Simulation summary

ordered Ga<sub>0.5</sub>Al<sub>0.5</sub>P (space group P2/m); r2SCAN meta-GGA; softest optical mode frequency at q = 0 (negative if unstable) 80.52 cm⁻¹; mean coefficient of linear thermal expansion at room temperature 4.934 ×10⁻⁶ K⁻¹; Gruneisen gamma at room temperature 0.703; Cp (300 K) 42.48 J/(mol K); S at 298.15 K 46.28 J/(mol K)
Ga<sub>4</sub>P<sub>2</sub>AsSb (space group I-4); DFT (PBEsol); softest optical mode frequency at q = 0 (negative if unstable) 73.29 cm⁻¹; mean coefficient of linear thermal expansion at room temperature 5.473 ×10⁻⁶ K⁻¹; Gruneisen gamma at room temperature 0.696; Cp (300 K) 182.64 J/(mol K); S at 298.15 K 248.48 J/(mol K)
HfNiGe (space group Pnma); r2SCAN meta-GGA; softest optical mode frequency at q = 0 (negative if unstable) 86.73 cm⁻¹; mean coefficient of linear thermal expansion at room temperature 8.991 ×10⁻⁶ K⁻¹; Gruneisen gamma at room temperature 1.816; Cp (300 K) 71.85 J/(mol K); S at 298.15 K 97.11 J/(mol K)
MgNiP (space group P4/nmm); DFT (PBEsol); softest optical mode frequency at q = 0 (negative if unstable) 136.4 cm⁻¹; mean coefficient of linear thermal expansion at room temperature 14.23 ×10⁻⁶ K⁻¹; in-plane (⊥ c) coefficient of linear thermal expansion at room temperature 15.78 ×10⁻⁶ K⁻¹; α<sub>c</sub> at room temperature 11.12 ×10⁻⁶ K⁻¹; Gruneisen gamma at room temperature 1.788; Cp (300 K) 69.87 J/(mol K)
HfGe<sub>3</sub>O<sub>8</sub> (space group Cmmm); DFT (PBEsol); softest optical mode frequency at q = 0 (negative if unstable) 79.82 cm⁻¹; mean coefficient of linear thermal expansion at room temperature 4.399 ×10⁻⁶ K⁻¹; Gruneisen gamma at room temperature 0.978; Cp (300 K) 219.2 J/(mol K); S at 298.15 K 198.2 J/(mol K)
AgAl3 (space group Pmmm); r2SCAN meta-GGA; softest optical mode frequency at q = 0 (negative if unstable) 98.68 cm⁻¹; mean coefficient of linear thermal expansion at room temperature 18.85 ×10⁻⁶ K⁻¹; Cp (300 K) 96.96 J/(mol K); S at 298.15 K 127.60 J/(mol K)
MgY<sub>2</sub>HfO<sub>6</sub> (space group R-3); PET-OMAD-S (machine-learned potential); softest optical mode frequency at q = 0 (negative if unstable) 153.2 cm⁻¹; mean coefficient of linear thermal expansion at room temperature 2.530 ×10⁻⁶ K⁻¹; Gruneisen gamma at room temperature 0.327; Cp (300 K) 197.2 J/(mol K); S at 298.15 K 199.1 J/(mol K)
In3P2As (space group Pmn21); PET-OMAD-S (machine-learned potential); softest optical mode frequency at q = 0 (negative if unstable) 43.25 cm⁻¹; mean coefficient of linear thermal expansion at room temperature 4.349 ×10⁻⁶ K⁻¹; Gruneisen gamma at room temperature 0.548; Cp (300 K) 138.42 J/(mol K); S at 298.15 K 209.46 J/(mol K)
B20 NiSi (space group P2<sub>1</sub>3); r2SCAN meta-GGA; softest optical mode frequency at q = 0 (negative if unstable) 119.9 cm⁻¹; mean coefficient of linear thermal expansion at room temperature 12.36 ×10⁻⁶ K⁻¹; Gruneisen gamma at room temperature 2.249; Cp (300 K) 45.86 J/(mol K); S at 298.15 K 51.14 J/(mol K); vs lab value: NiSi (Pnma): linear thermal expansion coefficient = 12 10⁻⁶/K (approximate average for polycrystalline thin film), heat capacity = 10.9 cal/(mol K) (293 K), standard entropy = 47.58 J/(mol K) (298.15 K, adiabatic calorimetry)
YB<sub>2</sub>C<sub>2</sub> (space group I4/mcm); r2SCAN meta-GGA; softest optical mode frequency at q = 0 (negative if unstable) 162.0 cm⁻¹; mean coefficient of linear thermal expansion at room temperature 5.911 ×10⁻⁶ K⁻¹; Gruneisen gamma at room temperature 1.234; Cp (300 K) 71.75 J/(mol K); S at 298.15 K 61.35 J/(mol K)
Ca<sub>2</sub>RuH<sub>6</sub> (space group Fm-3m); DFT (PBEsol); softest optical mode frequency at q = 0 (negative if unstable) 188.3 cm⁻¹; mean coefficient of linear thermal expansion at room temperature 15.48 ×10⁻⁶ K⁻¹; Gruneisen gamma at room temperature 1.406; Cp (300 K) 112.23 J/(mol K); S at 298.15 K 107.91 J/(mol K)
InAl<sub>5</sub>N<sub>6</sub> (space group R3); PET-OMAD-S (machine-learned potential); softest optical mode frequency at q = 0 (negative if unstable) 155.1 cm⁻¹; mean coefficient of linear thermal expansion at room temperature 3.345 ×10⁻⁶ K⁻¹; Gruneisen gamma at room temperature 0.767; Cp (300 K) 195.1 J/(mol K); S at 298.15 K 150.4 J/(mol K)